Simulation summary

Calculations on a neutral Be vacancy in BeSe [P4/nmm] (64-atom cell) with rVV10 (remark: doubtful: the moment doesn't fit the electron count, so bands are partly filled on this k-mesh) yield a net spin moment of the cell of 1.004 μB and a largest spin moment on one atom of 0.096 μB.

With r2SCAN+rVV10, we obtain for Tl3BiCl6 [P42/m] an energy above hull of 11 meV/atom, a cohesive energy of 3.00 eV/atom, a density of 5.92 g/cm³ and a formation energy with spin-orbit coupling of -1.153 eV/atom.

Calculations on bcc W(110)/Nb₂GaC(0001) with r2SCAN+rVV10 yield a work of separation of 5.61 J/m², a shortest distance across of 2.64 Å and a contact potential of 0.214 eV.

With r2SCAN, we obtain for a substitutionally disordered alloy of FeSi₀.₂₆₇Al₀.₇₃₃ [P4/mmm] a mean sizes of spin moments in atomic spheres (Fe) of 1.35 μB.

Calculations on a H interstitial defect (Hᵢ) in BeGeN₂ [Pna2₁] with r2SCAN with HSE06 band edges yield a transition level above valence band (+1/-1) of 3.29 eV and a transition level below conduction band (+1/-1) of 1.74 eV.

With r2SCAN+rVV10 with HSE06 band edges, we obtain for a film of CuZn(110) on Sr-terminated SrHfO₃(010) (orthorhombic perovskite structure) an electron barrier of 2.99 eV.

With r2SCAN+rVV10, we obtain for CH₃NH₃AsO₂·H₂O(001) [P2₁] (H termination above O) a theoretical gap at face of 4.23 eV.

With PBEsol, we obtain for CsRbK₂Pt₂Te₄ [C2] a volume of 34 Å³/atom.

Calculations on Ca₂SnSe₄ [Pbam] with r2SCAN+rVV10 yield an electron density of states mass of 0.30 m_e, an effective density of conduction states at 300 K of 4e+18 per cm³, a distance to the next conduction band of 1.71 eV, a hole mass of 1.0 m_e, a hole density of states mass of 3.6 m_e and an effective density of valence states at 300 K of 1.7e+20 per cm³.

Calculations on LaYO₃ [P6̄m2] (under biaxial strain of -0.8% in the (0001) plane) with HSE06 yield a lattice constant a of 6.087 Å, a lattice constant c of 3.144 Å, a density of 4.540 g/cm³, a mean distance to the nearest neighbour of 2.323 Å, a shortest distance from Y to its first shell of neighbours of 2.300 Å and a longest distance from Y to its first shell of neighbours of 2.300 Å.

With r2SCAN+rVV10, we obtain for C₁₂H₂₄MnN₆O₈ [P1̄] an electrons per atom (filled shells, C 2p) of 2.4, a band centre from the valence band top (filled shells, C 2p) of -6.73 eV, an electrons per atom (filled shells, O 2p) of 4.9 and a band centre from the valence band top (filled shells, O 2p) of -5.36 eV.

With r2SCAN, we obtain for ScFe₄B₂ [Cmmm] a Curie temperature of 986 K, a mean field temperature of 1320 K, a Curie Weiss temperature of 1320 K and a magnon bandwidth of 638 meV.

Calculations on CuInZrSe₃ [P2₁/m] with r2SCAN shifted to the HSE06 gap yield a refractive index at long wavelengths of 3.24, an electronic permittivity of 10.5, a refractive index at 589 nm of 3.86, a birefringence at long wavelengths of 0.168, a birefringence at 589 nm of 0.492 and an onset of direct absorption at 1 per μm of 1.24 eV.

Calculations on Zr₂VC₂N [P3̄m1] with PET-OMAD-S (machine-learned potential) yield a lowest optical phonon at the zone centre (negative if imaginary) of 150.1 cm⁻¹.

Calculations on a F vacancy defect (Vac_F) in SrY₂F₈ [C2/m] (Wyckoff position 8j (0.19, 0.14, 0.57)) with r2SCAN with HSE06 band edges (remark: further charges may be stable) yield a zero phonon line (hole capture at charge 0) of 7.54 eV, a relaxation energy (hole capture at charge 0) of 2.09 eV, a mean phonon energy (hole capture at charge 0) of 37 meV, a lower bound on the Huang Rhys factor (hole capture at charge 0) of 56.2, a classical barrier to nonradiative capture (hole capture at charge 0) of 3.57 eV and an emission peak if radiative (hole capture at charge 0) of 5.46 eV.

Calculations on an Al-for-Pb substitution (Al_Pb) (site 1 of 8) in Pb₈S₃Se₃Te₂ [Pm] (1/16 substitution) with r2SCAN yield a theoretical widest gap near the Fermi level of 0.843 eV and a theoretical gap between filled and empty levels of 0.000 eV.

With r2SCAN+rVV10, we obtain for NbSeI3 [C2/c] a bulk over shear modulus of 2.17, a longitudinal sound speed of 2.31 km/s, a transverse sound speed of 1.23 km/s, a mean sound speed of 1.38 km/s, a Debye temperature of 127 K and a minimum lattice thermal conductivity of 0.25 W/(m K).

Calculations on a Ba-for-Cs substitution (Ba_Cs) in CsNaTiO₃ [Cmcm] with r2SCAN with HSE06 band edges (remark: further charges may be stable) yield a transition level above valence band (+1/0) of 4.17 eV and a transition level below conduction band (+1/0) of 1.00 eV.

With r2SCAN, we obtain for SrPt₅Sb₂ [Immm] an absorption of a small sphere in water (400 to 700 nm) of 22 μm²/μm³ and an absorption of a small sphere in water (700 to 1350 nm) of 5.8 μm²/μm³.

Calculations on BaZnO₂ [Cmcm] (under biaxial strain of +1% in the (010) plane) with r2SCAN yield a longest distance from O to its first shell of neighbours of 2.020 Å and a strain normal to the (010) plane of -0.691 %.

With r2SCAN+rVV10, we obtain for C13H13N3O2 [P21] a theoretical band gap of 3.7 eV.

With HSE06 + spin-orbit coupling, we obtain for positive charge carriers (holes) in LiBNH₅ [Pbca] a Seebeck coefficient at 900 K (doping 1e+18 per cm³) of 810 μV/K, a Seebeck coefficient at 900 K (doping 1e+19 per cm³) of 612 μV/K, a Seebeck coefficient at 900 K (doping 1e+20 per cm³) of 414 μV/K and a Seebeck coefficient at 900 K (doping 1e+21 per cm³) of 217 μV/K.

Calculations on Zr₂N [I4₁/amd] (under biaxial strain of +3% in the (001) plane) with PET-OMat-S (machine-learned potential) yield a lowest optical phonon at the zone centre (negative if imaginary) of 149.3 cm⁻¹.

Calculations on CrTe₃ [P1̄] with r2SCAN+rVV10 yield a nearest neighbours (Cr–Te) of 2.72 Å and a nearest neighbours (Te–Te) of 2.74 Å.

In the lab, CdP2 (P43212) shows a band gap of 2.06 eV (single crystal, 300 K). In the lab, CdP2 (tetragonal) shows a density of 4.19 g/cm³. Calculations on CdP₂ [C222₁] with HSEsol yield a theoretical least direct gap of 2.16 eV and a density of 4.17 g/cm³.

In experiments on AgNbO3 (Pbcm), the band gap is 2.8 eV (polycrystal, UV-vis absorption) and the optical gap is 2.8 eV (roughly, at an unstated temperature, by optical absorption, on a polycrystal). With HSE06, we obtain for AgNbO₃ [R3c] a theoretical least direct gap of 3.56 eV and a theoretical band gap with spin-orbit coupling of 3.40 eV.

With HSE06 + spin-orbit coupling, we obtain for holes in AgTaS3 [Cmcm] a highest power factor over relaxation time (with a coefficient of at least 100 microvolt per K, 900 K) of 19 ×10¹⁰ W/(m K² s).

Calculations on Mn3O4 [I41/amd] with r2SCAN+U+rVV10 yield a theoretical band gap of 1.4 eV.

Calculations on ordered Hf₀.₂₅Zr₀.₇₅Sb [R3] with r2SCAN yield an elastic constant (C11) of 190 GPa, an elastic constant (C12) of 69.2 GPa, an elastic constant (C13) of 76.8 GPa, an elastic constant (C33) of 182 GPa, an elastic constant (C44) of 70.0 GPa and an elastic constant (C14) of 13.8 GPa.

With r2SCAN + spin-orbit coupling, we obtain for positive charge carriers (holes) in NaMg(SO₄)F·2H₂O [P2₁/m] (remark: The holes are so heavy that they may hop rather than move in bands, which the calculation assumes) a Seebeck coefficient at 900 K (doping 1e+18 per cm³) of 830 μV/K, a Seebeck coefficient at 900 K (doping 1e+19 per cm³) of 631 μV/K, a Seebeck coefficient at 900 K (doping 1e+20 per cm³) of 432 μV/K and a Seebeck coefficient at 900 K (doping 1e+21 per cm³) of 233 μV/K.

Calculations on Sc2MgC [P4/nmm] with r2SCAN yield a density of 2.85 g/cm³, an energy above competing phases of 101 meV/atom, a cohesive energy of 4.70 eV/atom and a states at Fermi level of 0.43 per eV per atom.

With r2SCAN, we obtain for Zn4TlP3 [R-3m] a plasma frequency of 1.22 eV, a rms Fermi velocity of 4.25 ×10⁵ m/s, a resistivity times mean free path of 149 ×10⁻¹⁶ Ω m², a lowest plasma frequency of 0.96 eV, a highest plasma frequency of 1.62 eV and a resistivity times mean free path along best axis of 88.8 ×10⁻¹⁶ Ω m².